Computed values

Compound, Symmetry, System, Theory, Volume [Å³/atom], expt.
cesium monouranate (Cs₂UO₄), I4/mmm, -, PET-OMat-S+D3(BJ) (machine-learned potential), 21, -
Cd₂I₃Cl₃, C2, ε_biax = +2% in the (001) plane, DFT-PBEsol, 43, -
Au₅InBi, P4/mmm, -, DFT (r2SCAN), 21, -
AcSc₁₁Al₁₂N₂₄, Pm, -, DFT (r2SCAN), 13, -
BaCaSn₃, Cmcm, -, DFT (r2SCAN), 34, "BaCaSn3 (Cmce): volume 32.46 Å³/atom (293 K, diffraction)"
RbGaSe2, I4/mcm, -, hybrid DFT (HSE06), 29, -
MgAl₂Se₄, I4̄, -, DFT (r2SCAN), 25, -
ScPd₄AlGa₂, P4/mmm, -, r2SCAN+D3(BJ)-ATM, 15, -
La₃O₄, R3̄m, -, DFT (r2SCAN), 20, -
Ti₄NbGa₃, I4/mmm, -, DFT (r2SCAN), 16, -
Al4HfTiO10, Amm2, -, r2SCAN+D3(BJ), 11, -
potassium lutetium double phosphate (K₃Lu(PO₄)₂), P3̄, -, DFT (r2SCAN), 15, volume 14.68 Å³/atom (diffraction)
Sr₃SnSe, Pm3̄m, -, AM05, 38, -
lithium niobite (LiNbO₂), P6₃/mmc, -, vdW-DF3-opt2, 10, volume 9.66 Å³/atom (diffraction)
Li₆MgTe₄, P4̄m2, -, DFT (r2SCAN), 25, -
TiSnS3Se, Pm, at 8 GPa, HSE06+D3(BJ), 18, -
CI₃F₃Si, C2/m, at 1.5 GPa, HSE06+D3, 26, -
Hf₂Zr₂C₂SeS, P6̄m2, 3/3 SL, DFT-PBEsol, 15, -
Na3Sc3UTe8, R-3m, -, r2SCAN+rVV10, 31, -
K4TlCl5, Immm, -, r2SCAN+rVV10, 31, -
TiNiIrGa, F4̄3m, -, DFT (r2SCAN), 14, -
Bi4TeSe3S2, Cm, -, PET-MAD-S 1.6+D3(BJ) (machine-learned potential), 29, -
Te₇O₆F₃₀, P1̄, -, r2SCAN+rVV10, 13, -
Hf₂TiSe₆, R3̄, ε_biax = -1.5% in the (0001) plane, HSE06+D3(BJ), 22, -